1. Ir2HfSi (Pnma): r²SCAN bulk modulus 253 GPa
2. LaScGe3 (P63/mmc): r²SCAN bulk modulus 80 GPa
3. MoPt (P4/mmm): r²SCAN bulk modulus 285 GPa
4. rock-salt ytterbium monosulfide: revPBE bulk modulus 55 GPa [experiment: bulk modulus = 72 GPa (powder, high-pressure X-ray diffraction)]
5. HfCuSn2 (P4/nmm): r²SCAN bulk modulus 105 GPa
6. CuAu4Al2 (R-3m): r²SCAN bulk modulus 132 GPa
7. YSc2InN4 (Cmmm): HSE bulk modulus 197 GPa
8. TiNiZn5 (P4/mmm): r²SCAN bulk modulus 111 GPa
9. CaLaCu2As2 (P-3m1): SevenNet-0 (machine-learned potential) bulk modulus 71 GPa
10. MnPtSe4 (P2/m): r2SCAN+rVV10 bulk modulus 34 GPa
11. LaAg4Au (F-43m): r²SCAN bulk modulus 93 GPa
12. ZrGeSi (Cmcm): r²SCAN bulk modulus 124 GPa